ThRu2Sn2 (space group I4/mmm), element: Sn by PBEsol, harmonic -> lowest non-acoustic phonon frequency at Γ using the PBEsol functional (negative values denote imaginary modes) 36 cm^-1, ω$_{max}$(Γ) (PBEsol, no NAC) 263 cm^-1, PBEsol frequency of the softest cell-doubling mode (negative values denote imaginary modes) -38 cm^-1, largest imaginary phonon frequency from PBEsol (shown as negative, 0 if none) -38 cm^-1, upper edge of the PBEsol phonon spectrum 266 cm^-1
Ag$_2$O$_3$Ti (space group #12) by HSE06 -> calculated band gap 2.41 eV
CCl$_6$Mn$_5$ (space group #216) by r2SCAN+U (remark: the magnetic order is undecided) -> magnetic moment per atom 0.42 μ_B/atom
guanajuatite (Bi$_2$Se$_3$), 2D form, 2-layer by r2SCAN+D3(BJ) -> cleavage energy 0.52 J/m²
KNb2O5 (space group I-4m2), wavelength: 633, thickness: 10 by PBEsol -> CIELAB a* 7, CIELAB b* -14, C* (CIE L*C*h) 15, solar absorptance of a flat surface 62 %, T$_{vis}$ (daylight, 10 nm thick film) 86 %, width of the spectral range with hyperbolic behavior 0.57 eV
Cd$_3$P$_2$ (space group #224) by r2SCAN+rVV10 -> magnetic moment per atom 0.00 μ_B/atom
AuSnY (space group #186) by PBE -> mean atomic volume 23.9 A^3/atom [lab value: volume = 22.87 Å³/atom (diffraction)]
O$_{13}$Re$_2$Sb$_4$ (space group #2) by r2SCAN+rVV10 -> magnetic moment per atom 0.00 μ_B/atom
rock-salt BrLi by PBE+SOC -> mean atomic volume 21.3 A^3/atom [lab value: volume = 20.81 Å³/atom (diffraction)]
rhombohedral BaO$_3$Ti (space group #160) by r2SCAN -> volumetric mass density 5.94 g/cm^3, energy above the lowest-energy combination of other phases -41 meV/atom, cohesive energy per atom 6.46 eV per atom [lab value: BaO3Ti (tetragonal, P4mm): density = 6.02 g/cm³ (calculated from crystal structure)]
Mg$_2$N$_2$Sr (space group #164), +0.8% (0001) biaxial strain by r2SCAN -> m$_e$* 0.22 m0
CaO2 (space group P-1), no spin by r2SCAN -> mean atomic volume 12.5 A^3/atom
Rb3KPd2O4 (space group Pmm2) by r2SCAN -> volumetric mass density 5.44 g/cm^3, energy above the lowest-energy combination of other phases 4 meV/atom, cohesive energy per atom 3.40 eV per atom
AsPZr$_2$ (space group #166) by PBEsol with the coupling to phonons -> γ 5.85 mJ/(mol K²)
r-BN, 2D form, 2-layer by LDA -> cleavage energy 0.16 J/m²
K2NiF4-type Ba$_2$O$_4$Sn, uniaxial [001] strain of +0.8% by PBEsol -> unit-cell parameter a 4.144 Å, lattice parameter c 13.27 Å, volumetric mass density 6.668 g/cm^3, avg. NN distance r$_{NN}$ 2.229 Å, distance from tin to the closest atom in its first coordination shell 2.072 Å, longest Sn–neighbour distance in the first coordination sphere 2.081 Å [lab value: Ba2O4Sn (I4/mmm): density = 6.4 g/cm³ (nanostructure, experimental, nanocrystalline powder, hydrostatic in toluene); unstrained Ba2O4Sn (I4/mmm): a = 4.141, c = 13.283 Å (powder)]
KAlF4 (space group P-62m), temperature: 300 by self-consistent phonons (a learned potential corrected by r2SCAN, on DFT's structure as the potential relaxed it when warm) -> onset temperature of phonon stability (SCPH, ML potential corrected to r²SCAN) 640 K
CoNiO$_2$ (space group #166) by LDA -> magnetic moment per atom 0.25 μ_B/atom
BiCuS$_2$ (space group #62) by r2SCAN+rVV10 -> m*$_{DOS}$,e 1.93 m0, minimum directional electron effective mass 0.33 m0, electron effective mass in the heaviest direction 0.95 m0, CB to CB+1 separation ΔE at the CBM k-point 0.00 eV, density of states effective mass of holes m$_{dh}$ 3.38 m0, effective hole mass m$_h$* along the direction of smallest mass 1.75 m0
Th2N2BrCl (space group P4mm) by r2SCAN -> mean atomic volume 20.6 A^3/atom
As$_3$Co$_2$Hf$_3$Rh (space group #156) by r2SCAN -> volumetric mass density 10.76 g/cm^3, cohesive energy per atom 5.62 eV per atom
cubic double perovskite Ba$_2$O$_6$RuY by PBE -> ΔE$_f$ -2.46 eV per atom
CrO$_8$Tc$_2$ (space group #12) by r2SCAN+rVV10 -> volumetric mass density 4.23 g/cm^3, cohesive energy per atom 5.28 eV per atom, Fermi-level density of states 0.224 per eV per atom
HfMoTa (space group #74) by PBEsol -> volumetric mass density 13.69 g/cm^3, Fermi-level density of states 0.98 per eV per atom
KPt2Te2 (space group P63/mmc) by r2SCAN -> magnetic moment per atom 0.00 μ_B/atom
CsNbSe$_3$ (space group #36) by r2SCAN+rVV10 -> calculated E$_g$^dir 0.15 eV
rock-salt NbC (space group Fm-3m) by PBEsol -> elastic tensor component C$_{44}$ 181.7 GPa, Poisson's ratio ν$_H$ in the Hill approximation 0.219, polycrystalline P-wave velocity 8.837 km/s, isotropic aggregate V$_S$ 5.299 km/s, elastic Debye temperature θ$_D$ 784.8 K [lab value: C44 = 150 GPa (rock salt, single crystal), Poisson's ratio = 0.229, Debye temperature = 742 K (from elastic constants, per gram-atom of alloy)]
S$_3$SbTl$_3$ (space group #160) by r2SCAN -> ΔE$_f$ -0.38 eV per atom
LuMn6GaGe5 (space group P-6m2) by r2SCAN -> magnetic moment per atom 0.00 μ_B/atom
cubic perovskite SrNbO3 (space group Pm-3m) by r2SCAN -> minimum plasma energy over polarizations 4.81 eV, solar absorptance of a flat surface 34 %, plasmonic figure of merit −ε′/ε″ at 633 nm 5.26, reflectivity at 633 nm 83 %, T$_{vis}$ (daylight, 10 nm thick film) 97 %, 633 nm reflectivity contrast between light polarizations 0 points
ordered CaMg$_{1.5}$Zn$_{0.5}$N$_2$ (space group #164) by r2SCAN -> volumetric mass density 3.54 g/cm^3, energy above the lowest-energy combination of other phases 10 meV/atom, cohesive energy per atom 3.88 eV per atom
Na (space group Im-3m), +2.25% shear strain between [110] and [001] by PBEsol -> electron-phonon interaction constant lambda 0.183, electron mean free path (EMFP) at 300 K 38.71 nm [lab value: unstrained Na (Im-3m): electron–phonon coupling constant = 0.16 (empirical, from tunnelling, Tc and specific heat)]